DFT results

Calculations on Al$_{2}$BaSi$_{2}$ in I4/mmm with r2SCAN yield a barium 5d density of states at the Fermi energy per eV per barium atom of 0.16, an aluminum 3p density of states at the Fermi energy per eV per aluminum atom of 0.21 and a silicon 3p density of states at the Fermi energy per eV per silicon atom of 0.32. With r²SCAN+rVV10, we obtain for C16H14CuO6 in P21/c an incompressibility of 18 GPa. With r2SCAN, we obtain for Cu3PS4 in Pmn21 an rms vibrational amplitude of copper along a single axis at T = 298 K of 0.115 angstrom, an rms vibrational amplitude of phosphorus along a single axis at T = 298 K of 0.078 angstrom and an rms vibrational amplitude of sulfur along a single axis at T = 298 K of 0.087 angstrom. Calculations on Ti$_{2}$HfZn$_{3}$N$_{6}$ in P31m with r²SCANh, of the electrons alone, at long wavelengths yield a refractive index anisotropy (Δn) of 0.371 and a refractive index of 2.921. Calculations on Ba$_{3}$Te$_{2}$S in P-3m1 with r²SCAN+rVV10 shifted to the HSE06 gap yield a long-wavelength limit of the optical refractive index n$_{∞}$ of 2.28, an optical permittivity ε$_{opt}$ of 5.18, a n at 589 nm of 2.46, a long-wavelength Δn of 0.013, a birefringence at 589 nm of 0.003 and a direct absorption onset at α = 1 μm⁻¹ of 2.68 eV. With r²SCAN+rVV10, we obtain for BaP in C2/m a V$_{zz}$ at the Ba nucleus of 5.32 ×10²¹ V/m², an EFG asymmetry parameter η at the Ba site of 0.47, a Ba quadrupolar coupling constant C$_{Q}$ (absolute value) of 30.3 MHz, a maximum barium nuclear quadrupole resonance (NQR) frequency of 15.7 MHz, a V$_{zz}$ at the P nucleus of 10.3 ×10²¹ V/m² and an EFG asymmetry parameter η at the P site of 0.04. With LDA, we obtain for scheelite-type barium tungstate an average volume per atom of 16 Å3/atom. Calculations on Pm-3m VRh3(111) on Pnma CoB(001) with r²SCAN+rVV10 yield a separation work of 4.55 J/m2, a minimum interfacial distance of 2.06 angstrom and a Φ(VRh$_{3}$) − Φ(CoB) of 0.39 eV. Calculations on SrAuAl3 in I4mm with r2SCAN yield a plasma frequency ω$_{p}$ of 5.47 eV, an RMS Fermi velocity of 8.37 ×10⁵ m/s, a figure of merit ρ$_{0λ}$ of 14.0 ×10⁻¹⁶ Ω m², a lowest free-carrier plasma energy of 5.36 eV, a Drude plasma energy (maximum over directions) of 5.52 eV and a ρ × λ (best axis) of 13.1 ×10⁻¹⁶ Ω m². Calculations on Cs3TiF7 in P4/mbm with r2SCAN yield an energy above the convex hull of 0.0 meV per atom, a cohesive energy E$_{c}$ of 4.60 eV/atom and a density ρ of 4.31 g/cm³. Calculations on holes in ZnCN2 in R-3m with HSE06+SOC yield a maximum power factor per unit relaxation time (PF/τ) at 300 K of 64 ×10¹⁰ W/(m K² s), a maximum power factor per unit relaxation time (PF/τ) at 600 K of 120 ×10¹⁰ W/(m K² s) and a maximum power factor per unit relaxation time (PF/τ) at 900 K of 160 ×10¹⁰ W/(m K² s). Calculations on a (100) surface slab of PtCo$_{2}$Rh (~7 Å thick, outermost Co replaced by Ni) with PBEsol yield a net magnetic moment μ of 0.8 Bohr magnetons per atom. With r²SCAN+rVV10, we obtain for Co$_{2}$La$_{5}$Te$_{2}$ in Cmcm a Bader volume averaged over La sites of 27.3 Å3, a Bader volume averaged over Co sites of 22.4 Å3 and a Bader volume averaged over Te sites of 39.5 Å3. Experiment gives unstrained W (Im-3m) a volume of 15.85 Å³/atom (298 K, diffraction). With EAM (force field), we obtain for W in Fd-3m (+0.75% biaxial strain in the (001) plane) an average volume per atom of 17 Å3/atom. With r2SCAN, we obtain for hcp nickel in P6$_{3}$/mmc an rms vibrational amplitude of nickel along a single axis at T = 298 K of 0.069 angstrom. With r2SCAN, we obtain for SnGe5Si in R-3m a calculated bandgap energy of 0.0 eV. Calculations on a defect pair of Al at the Zn position and an O-site vacancy in zinc oxide with PBE0 yield a binding energy E$_{b}$ (positive = bound) for ($\mathrm{Al_{Zn}}$-$\mathrm{V_{O}}$)$^{3+}$ from $\mathrm{Al_{Zn}}^{1+}$ + $\mathrm{V_{O}}^{2+}$ of -1.06 eV and a binding energy E$_{b}$ (positive = bound) for ($\mathrm{Al_{Zn}}$-$\mathrm{V_{O}}$)$^{1+}$ from $\mathrm{Al_{Zn}}^{1+}$ + $\mathrm{V_{O}}^{0}$ of -1.06 eV. Calculations on CaB$_{2}$TeO$_{6}$ in Pna2$_{1}$ with r2SCAN yield a ΔH$_{f}$ of -2.3 eV/atom. Calculations on CeCd2 in P6/mmm with r2SCAN yield an average volume per atom of 26 Å3/atom. With MACE-MPA-0 (machine-learned potential), we obtain for indium nitride an energy per atom referenced to the R3m structure of -15.19 meV per atom. With r2SCAN, we obtain for Zn2GaTi2N5 in Cc a rigidity modulus of 68 GPa and a Young's modulus E of 182 GPa. With r2SCAN, we obtain for the (110) facet of Cu$_{5}$Au$_{4}$Pt in P4/mmm (slab thickness = 7.9 Å) a mean nearest-neighbour distance of 2.636 angstrom, a height difference between the highest and lowest nuclei in the film of 6.081 angstrom and a shortest nearest-neighbor distance of 2.566 angstrom. Measurements on In3PAs2 (alloy, F-43m) find a band gap of 0.7 eV (0 K, transmission edge and photoluminescence). Calculations on In$_{3}$PAs$_{2}$ in Imm2 with optB86b-vdW yield a calculated bandgap energy of 0.0 eV. Calculations on Zn$_{5}$Fe$_{4}$ in I4/mmm with r2SCAN yield an imaginary part of the interband dielectric function at 3 eV of 12 and an imaginary part of the interband dielectric function at 5 eV of 9.6.